Heusler AlPd2Hf [Fm-3m, No. 225] by PBEsol → frequency of the lowest Γ-point optical mode (negative values denote imaginary frequencies) 81.45 cm⁻¹, mean linear thermal expansivity at 300 K 11.77 ppm/K, mean Gruneisen parameter ⟨γ⟩ (300 K) 2.441, heat capacity at constant pressure (300 K) 99.56 J/(mol K), entropy S at T = 298.15 K 164.76 J/(mol K) [measured: linear thermal expansion coefficient 14 10⁻⁶/K (cubic Heusler, 293 to 723 K, high-temperature powder x-ray diffraction)]
V6Mg3C2N6 [P-31m, No. 162] by PBEsol, quasi-harmonic to first order, at constant pressure, with the electrons' part, if any → molar heat capacity Cp at 300 K using the PBEsol functional 311 J/(mol K)
KH [Fm-3m, No. 225] by PBEsol (remark: doubtful) → mean linear thermal expansivity at 300 K 36.21 ppm/K, mean Gruneisen parameter ⟨γ⟩ (300 K) 1.131, heat capacity at constant pressure (300 K) 39.18 J/(mol K), entropy S at T = 298.15 K 50.36 J/(mol K) [measured: linear thermal expansion coefficient 36 10⁻⁶/K (300 to 673 K), heat capacity 38 J/(mol K) (298 K)]
NiTa5H4 [P-4m2, No. 115], element: H by a learned potential, harmonic, on a structure that the potential relaxed and DFT didn't → upper edge divided by lower edge of the lowest-frequency gap in the phonon spectrum computed with a machine-learning force field (1 without a gap) 5.5, vibrational zero-point energy calculated with a machine learning force field 115.9 meV per atom, MLIP vibrational entropy S_vib at 298 K 244 J/(mol K), average vibrational frequency of H from a machine-learning potential 1370 cm⁻¹, single-axis rms vibrational amplitude of hydrogen at 298 K with a machine learning interatomic potential 0.128 Å
Li3PS4 [P-43m, No. 215], temperature: 300 by PET-MAD, anharmonic (SCPH), at 300 K, on a structure that the potential relaxed and DFT didn't → equilibrium volume at 300 K (SCPH, MLIP) 27.41 A^3/atom, SCPH vibrational entropy S_vib at 300 K (MLIP) 200.8 J/(mol K)
ZnPdSc [P-62m, No. 189] by a learned potential, harmonic, on a structure that the potential relaxed and DFT didn't → upper edge divided by lower edge of the lowest-frequency gap in the phonon spectrum computed with a machine-learning force field (1 without a gap) 1, vibrational zero-point energy calculated with a machine learning force field 27.0 meV per atom, MLIP vibrational entropy S_vib at 298 K 110.4 J/(mol K)
CsNaPdSb2 [Cmcm] by harmonic phonons (PBEsol, with r2SCAN's Born charges) → phonon entropy at 298 K calculated with the PBEsol functional 237.5 J/(mol K), minimum phonon wavenumber over wave vectors that double the unit cell (DFT-PBEsol, negative when imaginary) 24 cm⁻¹, highest Γ-point phonon frequency without LO-TO splitting (PBEsol) 234 cm⁻¹, average phonon frequency (PBEsol) 99 cm⁻¹, E_ZPE from PBEsol phonons 18.5 meV per atom, upper bound over lower bound of the lowest phononic bandgap from DFT-PBEsol (taken as 1 without a gap) 1
LiF [Fm-3m, No. 225] by PBEsol → mean linear thermal expansivity at 300 K 30.93 ppm/K, mean Gruneisen parameter ⟨γ⟩ (300 K) 1.658, heat capacity at constant pressure (300 K) 42.14 J/(mol K), entropy S at T = 298.15 K 34.98 J/(mol K) [measured: linear thermal expansion coefficient 37 10⁻⁶/K (273 to 373 K), Grüneisen parameter 1.6 (298 K, thermodynamic Grüneisen parameter), heat capacity 41.9 J/(mol K) (298.15 K), standard entropy 35.9 J/(mol K) (cubic, 298 K)]
GaHo2Ge2 [P4/mbm, No. 127] by a learned potential, quasi-harmonic to first order, at constant pressure, on a structure that the potential relaxed and DFT didn't → Cp at 300 K (MLIP) 123.5 J/(mol K)
ZnHg2Te3 [I-4m2, No. 119] by PET-OMAD-S (machine-learned potential) → frequency of the lowest Γ-point optical mode (negative values denote imaginary frequencies) 19.45 cm⁻¹, mean linear thermal expansivity at 300 K 8.206 ppm/K, mean Gruneisen parameter ⟨γ⟩ (300 K) 0.848, heat capacity at constant pressure (300 K) 147.18 J/(mol K), entropy S at T = 298.15 K 299.70 J/(mol K)
PdCs2As2 [Cmcm, No. 63], temperature: 600 by PET-OMat, anharmonic (SCPH), on a structure that the potential relaxed and DFT didn't → SCPH vibrational entropy S_vib at 600 K (MLIP) 343.0 J/(mol K), onset temperature of phonon stability (SCPH, ML potential) 0.0 K
CaLi2F4 [I4/mmm, No. 139] by r2SCAN, harmonic, at constant volume → harmonic heat capacity CV at 298 K (r2SCAN) 144.9 J/(mol K)